First-principles data

compound  space group  system  method  remark  result  measured
Gd$_2$ZrO$_5$  Cmcm  calculated at 300 K  r2SCAN  -  phonon frequency below which 50% of the heat is carried for a grain size of 100 nm 77 cm-1; phonon frequency below which 90% of the heat is carried for a grain size of 100 nm 237 cm-1  -
wurtzite AlN  -  nitrogen vacancy neighboring a hydrogen interstitial  r2SCAN  -  metastable E(0/+) - E$_{VBM}$ 2.43 eV  -
Ta$_2$NbWC$_4$(110)  P4mm  11.1 Å thick  r²SCAN+SOC  doubtful: it includes the strain energy of another functional's geometry  surface formation energy 1.47 J/m^2  -
HoHSe  P$\bar{6}$m2  -  r2SCAN  -  averaged LO-phonon energy E$_{LO}$ 48 meV  -
Nb$_4$GeB$_2$As  P$\bar{6}$m2  -  r2SCAN  -  worst-axis ρ$_{0λ}$ 28.1 ×10⁻¹⁶ Ω m²  -
La$_3$YFe$_4$O$_{12}$  Pm  -  r²SCAN+U  -  stiffness matrix element C$_{44}$ 103 GPa; stiffness matrix element C$_{55}$ 77.9 GPa; stiffness matrix element C$_{66}$ 91.3 GPa; stiffness matrix element C$_{15}$ 5.4 GPa; stiffness matrix element C$_{25}$ -0.9 GPa; stiffness matrix element C$_{35}$ 1.1 GPa  -
WMnGaC  P-6m2  -  r2SCAN  -  net magnetic moment μ 0.58 μ_B/atom  -
ZrFe$_4$P$_2$(110)  P4$_2$/mnm  2 Fe termination above Fe$_2$P  r2SCAN  -  WF 3.79 eV  -
Hf$_2$Ir$_2$CoNiAl$_2$  P$\bar{4}$m2  -  PBEsol+DMFT  -  maximum long-time d-shell magnetic moment in the paramagnetic phase 0.734 μB; largest instantaneous d-electron local moment 1.527 μB; quasiparticle mass enhancement 1.836  -
Er$_{12}$Re$_5$C$_{15}$  P$\bar{6}$2m  -  r2SCAN  -  K 145 GPa  -
ZnSe  R3m  -  PET-MAD-S 1.6+D3(BJ) (machine-learned potential)  -  atomic volume 22.4 Å^3/atom  ZnSe (F-43m): volume = 22.55 Å³/atom (diffraction)
TeS$_2$O$_8$  C2/m  CB electrons  r²SCAN + SOC  -  thermoelectric power at 900 K and a carrier density of 1e+18 cm⁻³ -665 μV K⁻¹; thermoelectric power at 900 K and a carrier density of 1e+19 cm⁻³ -467 μV K⁻¹; thermoelectric power at 900 K and a carrier density of 1e+20 cm⁻³ -273 μV K⁻¹; thermoelectric power at 900 K and a carrier density of 1e+21 cm⁻³ -109 μV K⁻¹  -